Calculated properties

With PET-MAD-S 1.6 (machine-learned potential), we obtain for Ir2TiGa (Fm-3m) (on the lattice of Ir2ZnGa) an elastic constant C11 of 178.1 GPa, an elastic constant C12 of 334.1 GPa and an elastic constant C44 of 142.5 GPa.

With revTPSS, we obtain for Re3B (Cmcm) (remark: from a calculation that gave no moduli) an elastic constant C11 of 636 GPa, an elastic constant C12 of 288 GPa, an elastic constant C13 of 279 GPa, an elastic constant C33 of 612 GPa, an elastic constant C44 of -30.2 GPa and an elastic constant C66 of 254 GPa.

With revPBE, we obtain for cubic CrN (remark: in the listed cell's axes, as a mean over any domains of the calculated Pmmn structure) an elastic constant C11 of 508 GPa, an elastic constant C12 of 102 GPa, an elastic constant C13 of 102 GPa, an elastic constant C33 of 508 GPa, an elastic constant C44 of 125 GPa and an elastic constant C66 of 125 GPa. Experimentally, CrN (Fm-3m) has a C11 of 540 GPa (film, X-ray diffraction strain analysis of a polycrystalline coating).

With DFT (r2SCAN), we obtain for ScRhH6 (R-3m) (on the lattice of YRhH6) an elastic constant C11 of 110.7 GPa, an elastic constant C12 of 26.68 GPa, an elastic constant C13 of 24.56 GPa, an elastic constant C33 of 119.8 GPa and an elastic constant C44 of -76.78 GPa.

Calculations on YCuSTe (R-3m) with PET-OMAD-S (machine-learned potential) yield an elastic constant C11 of 91.95 GPa, an elastic constant C12 of 61.64 GPa, an elastic constant C13 of 49.13 GPa, an elastic constant C33 of 99.27 GPa and an elastic constant C44 of -117.0 GPa.

With PET-OMAD-S (machine-learned potential), we obtain for HfTaV2Ge2 (P4mm) an elastic constant C11 of 200.2 GPa, an elastic constant C12 of 201.4 GPa, an elastic constant C13 of 101.9 GPa, an elastic constant C33 of 329.6 GPa and an elastic constant C44 of 83.58 GPa.

With MACE-MPA-0 (machine-learned potential), we obtain for SrMg2P2 (I4/mmm) an elastic constant C11 of 112.7 GPa, an elastic constant C12 of 8.59 GPa, an elastic constant C13 of 21.79 GPa, an elastic constant C33 of 74.20 GPa and an elastic constant C44 of -4.92 GPa.

With vdW-DF2, we obtain for CoFe2O4 (Imma) (remark: in the model cell's axes, which needn't be the real crystal's) an elastic constant C11 of 238 GPa, an elastic constant C12 of 106 GPa, an elastic constant C13 of 126 GPa, an elastic constant C33 of 222 GPa, an elastic constant C44 of 60.7 GPa and an elastic constant C66 of 43.2 GPa.

Calculations on 2H-SnS2 (P-3m1) with BLYP (remark: it relaxed far from the starting structure; from a calculation that gave no moduli) yield an elastic constant C11 of 56.6 GPa, an elastic constant C12 of 14.6 GPa, an elastic constant C13 of 0.0 GPa, an elastic constant C33 of 0.1 GPa, an elastic constant C44 of 0.1 GPa and an elastic constant C66 of 21.0 GPa. Measurements on it find a C33 of 39 GPa (2H (also labelled 1T), trigonal berndtite, single crystal, 295 K, rho*v_L^2 from time-domain Brillouin scattering velocity).

Calculations on Ru6BSi2 (P-62m) with PET-OMat-S (machine-learned potential) (remark: doubtful: the cell is unstable against strain in DFT) yield an elastic constant C11 of 284.1 GPa, an elastic constant C12 of 310.2 GPa, an elastic constant C13 of 153.8 GPa, an elastic constant C33 of 448.5 GPa and an elastic constant C44 of 130.7 GPa.

Calculations on Ti5MoRh4 (P4/mmm) with PET-OMat-S (machine-learned potential) yield an elastic constant C11 of 190.9 GPa, an elastic constant C12 of 206.0 GPa, an elastic constant C13 of 128.7 GPa, an elastic constant C33 of 295.5 GPa and an elastic constant C44 of 50.69 GPa.

Calculations on La3S4 (I-43d) with r2SCAN0 (remark: from a calculation that gave no moduli) yield an elastic constant C11 of 78.1 GPa, an elastic constant C12 of 80.6 GPa, an elastic constant C13 of 80.6 GPa, an elastic constant C33 of 78.1 GPa, an elastic constant C44 of 21.2 GPa and an elastic constant C66 of 21.2 GPa.

With GFN1-xTB (tight binding), we obtain for Ru2O3 (R-3c) (remark: doubtful: the cell is unstable against strain in DFT) an elastic constant C11 of 165.8 GPa, an elastic constant C12 of 149.1 GPa, an elastic constant C13 of 126.9 GPa, an elastic constant C33 of 188.7 GPa and an elastic constant C44 of 55.50 GPa.